We ran DFT (r2SCAN) on LaCu3S3 (space group R-3, no. 148) and found that its modulus of rigidity is 32.9 GPa, its E is 86.7 GPa, its Poisson's ratio (μ) is 0.32, its ρ is 5.37 g/cm³, its bulk modulus is 78.8 GPa and its A^U is 0.88.
When Ca3Al2As4 (space group Pnnm) is calculated with DFT (r2SCAN), the modulus of rigidity is 33.9 GPa, the E is 83.3 GPa, the Poisson's ratio (μ) is 0.23, the ρ is 3.63 g/cm³, the bulk modulus is 46.9 GPa and the A^U is 1.0. In experiments on Ca3Al2As4 (C2/c), the density is 3.71 g/cm³ (X-ray density, X-ray diffraction).
We ran DFT (r2SCAN) on Li5Nb7S14 (space group C2/c) and found that its modulus of rigidity is 50 GPa and its E is 122 GPa.
When Cs3Mg2H7 (space group P21/m, no. 11) is calculated with DFT (r2SCAN), the modulus of rigidity is 14 GPa and the E is 34 GPa.
We ran r²SCAN+rVV10 on (H3O)NO3 (space group Pna21) and found that its modulus of rigidity is 10 GPa and its E is 25 GPa.
We ran DFT (r2SCAN) on Sc5Se3 (space group Pnma, no. 62) and found that its modulus of rigidity is 32 GPa and its E is 85 GPa.
We ran r²SCAN+rVV10 on In3TeSe3 (space group R-3, no. 148) and found that its modulus of rigidity is 15.3 GPa, its E is 39.7 GPa, its Poisson's ratio (μ) is 0.29, its ρ is 5.69 g/cm³, its bulk modulus is 30.0 GPa and its A^U is 1.2.
When NaMn(SCN)3·3H2O (space group P-3, no. 147) is calculated with r²SCAN+rVV10, the modulus of rigidity is 8.5 GPa, the E is 22.3 GPa, the Poisson's ratio (μ) is 0.31, the ρ is 1.93 g/cm³, the bulk modulus is 19.0 GPa and the A^U is 1.1.
We ran r²SCAN+rVV10 on YRhGe (space group Pnma) and found that its modulus of rigidity is 62 GPa and its E is 162 GPa.
We ran DFT (r2SCAN) on Ca3Fe2Pd2As4 (space group C2/m) and found that its modulus of rigidity is 37 GPa and its E is 97 GPa.
We ran DFT (r2SCAN) on calcium dodecaboride (CaB12) (space group Fm-3m, no. 225) and found that its modulus of rigidity is 197 GPa, its E is 449 GPa, its Poisson's ratio (μ) is 0.14, its ρ is 2.67 g/cm³, its bulk modulus is 206 GPa and its A^U is 0.24.
When wurtzite mercury(II) selenide is calculated with r²SCAN+rVV10, the modulus of rigidity is 12 GPa and the E is 34 GPa. In the lab, HgSe (F-43m) shows a shear modulus of 14.8 GPa (isotropic average of measured elastic constants).
When Y5N3F4 (space group R-3m) is calculated with r²SCAN+D4, the modulus of rigidity is 75 GPa and the E is 186 GPa.
We ran r²SCAN+U on YFeSbO6 (space group P312, no. 149) and found that its modulus of rigidity is 68.8 GPa, its E is 179 GPa, its Poisson's ratio (μ) is 0.30, its ρ is 5.41 g/cm³, its bulk modulus is 147 GPa and its A^U is 0.61.
We ran r²SCAN+rVV10 on Ba2YAlS5 (space group Cmc21, no. 36) and found that its modulus of rigidity is 25.0 GPa, its E is 63.8 GPa, its Poisson's ratio (μ) is 0.27, its ρ is 3.91 g/cm³, its bulk modulus is 46.3 GPa and its A^U is 0.89.
We ran DFT (r2SCAN) on Os2Ga5Si (space group Pnnm) and found that its modulus of rigidity is 53 GPa and its E is 142 GPa.
We ran DFT (r2SCAN) on Cu2Zn (space group Fm-3m) and found that its modulus of rigidity is 50 GPa and its E is 135 GPa. As measured, Cu2Zn (phase not stated) has a Young's modulus of 99.665 GPa (transverse vibrations).
When Ca3Pt4Al7 (space group C2/m) is calculated with DFT (r2SCAN), the modulus of rigidity is 43 GPa and the E is 114 GPa.
When Ca4YScN4 (space group P-3m1, no. 164) is calculated with DFT (r2SCAN), the modulus of rigidity is 24 GPa and the E is 62 GPa.
We ran DFT (r2SCAN) on Li7BiSe2 (space group C2/m) and found that its modulus of rigidity is 26 GPa and its E is 61 GPa.
When Pd2Ag3Au4 (space group C2/m, no. 12) is calculated with DFT (r2SCAN), the modulus of rigidity is 34.9 GPa, the E is 96.9 GPa, the Poisson's ratio (μ) is 0.39, the ρ is 14.6 g/cm³, the bulk modulus is 142 GPa and the A^U is 1.0.
We ran DFT (r2SCAN) on Nd2Pd2Ag (space group P4/mbm, no. 127) and found that its modulus of rigidity is 24 GPa and its E is 66 GPa.
When Mn3CAs (space group Cmcm, no. 63) is calculated with DFT (r2SCAN), the modulus of rigidity is 63.9 GPa, the E is 157 GPa, the Poisson's ratio (μ) is 0.23, the ρ is 6.77 g/cm³, the bulk modulus is 92.9 GPa and the A^U is 0.42.
We ran DFT (r2SCAN) on Y2Fe2Si2B (space group C2/m, no. 12) and found that its modulus of rigidity is 76 GPa and its E is 182 GPa.
When VNiIrGa (space group I-4m2, no. 119) is calculated with DFT (r2SCAN), the modulus of rigidity is 80.0 GPa, the E is 215 GPa, the Poisson's ratio (μ) is 0.35, the ρ is 11.9 g/cm³, the bulk modulus is 231 GPa and the A^U is 0.78.
We ran DFT (r2SCAN) on La2OSe2 (space group P21/c, no. 14) and found that its modulus of rigidity is 32 GPa and its E is 85 GPa.
We ran DFT (r2SCAN) on Au2Ga (space group P21/m) and found that its modulus of rigidity is 22.2 GPa, its E is 62.3 GPa, its Poisson's ratio (μ) is 0.40, its ρ is 14 g/cm³, its bulk modulus is 98.9 GPa and its A^U is 1.5.
We ran r²SCAN+rVV10 on tellurite (tellurium(IV) oxide) and found that its modulus of rigidity is 19.4 GPa, its E is 49.8 GPa, its Poisson's ratio (μ) is 0.28, its ρ is 5.80 g/cm³, its bulk modulus is 35.5 GPa and its A^U is 2.6. In the lab, it shows a density of 5.9 g/cm³ (orthorhombic, 298 K) and a bulk modulus of 51.3 GPa (orthorhombic). In the lab, TeO2 (P41212) shows a Young's modulus of 45 GPa. In the lab, TeO2 (tetragonal, P41212) shows a shear modulus of 20.15 GPa (298 K, Hill average from single-crystal constants, ultrasonic pulse) and a Poisson's ratio of 0.303 (293 K, Hill average from single-crystal constants, ultrasonic pulse).
When Pd5Au2Zn (space group I4/mmm, no. 139) is calculated with DFT (r2SCAN), the modulus of rigidity is 50.1 GPa, the E is 137 GPa, the Poisson's ratio (μ) is 0.37, the ρ is 13.4 g/cm³, the bulk modulus is 173 GPa and the A^U is 0.94.
We ran r²SCAN+U on 8H-barium manganese trioxide and found that its modulus of rigidity is 57.1 GPa, its E is 147 GPa, its Poisson's ratio (μ) is 0.28, its ρ is 6.07 g/cm³, its bulk modulus is 112 GPa and its A^U is 1.0. As measured, BaMnO3 (β, hexagonal, P63/mmc) has a density of 6.07 g/cm³ (pycnometry).
When pyrochlore Tm2Mn2O7 is calculated with r²SCAN+U, the modulus of rigidity is 128 GPa, the E is 321 GPa, the Poisson's ratio (μ) is 0.25, the ρ is 7.87 g/cm³, the bulk modulus is 217 GPa and the A^U is 0.00.
When Mn11Ge8 (space group Pnma) is calculated with DFT (r2SCAN), the modulus of rigidity is 62.6 GPa, the E is 149 GPa, the Poisson's ratio (μ) is 0.19, the ρ is 7.35 g/cm³, the bulk modulus is 80.2 GPa and the A^U is 0.25. In experiments on it, the density is 7.38 g/cm³ (orthorhombic).